Simulation summary

PET-OMat-S (machine-learned potential) run on rhombohedral Au4W (R-3m) finished: lowest zone-center optical phonon frequency (negative if imaginary) = 29.67 1/cm
r2SCAN run on eta-Hf3N2 finished: ΔHf = -1.61 eV/atom
r2SCAN run on MoP (P-6m2) finished: shear modulus = 146 GPa, Young modulus = 362 GPa, Poisson's ratio σ = 0.24, mass per unit volume = 7.31 g/cm3, hydrostatic bulk modulus = 227 GPa, universal anisotropy index A^U = 0.21 [expt.: density = 7.5 g/cm³, bulk modulus = 213 GPa (WC-type hexagonal, powder, 300 K, high-pressure synchrotron XRD)]
r2SCAN+rVV10 with HSE06 band edges run on Ba3MgNb2O9(10-12)/SrBi2Ta2O9(110) finished: band offset VBM(Ba3MgNb2O9) − VBM(SrBi2Ta2O9) = 0.31 eV, band offset CBM(Ba3MgNb2O9) − CBM(SrBi2Ta2O9) = 0.83 eV
rVV10 run on alpha-cristobalite silicon(IV) oxide, Pd(Si) center, 1 of 8 replaced finished: calculated highest occupied to lowest unoccupied eigenvalue gap = 0.264 eV
r2SCAN+rVV10 run on ScAl3(100)/Hf2Si(001) finished: work per unit area to separate the interface into two free surfaces = 3.98 J/m2, shortest interatomic distance across the interface = 2.84 Å, ΔΦ (ScAl3 relative to Hf2Si) = 0.142 eV
r2SCAN run on monoclinic W2Ta8Ti (C2/m) finished: average volume per atom = 17.5 Å³/atom
r2SCAN run on cubic ZnAg2Sc (Fm-3m) finished: shortest Ag–Zn bond length = 2.83 Å, shortest Sc–Ag bond length = 2.83 Å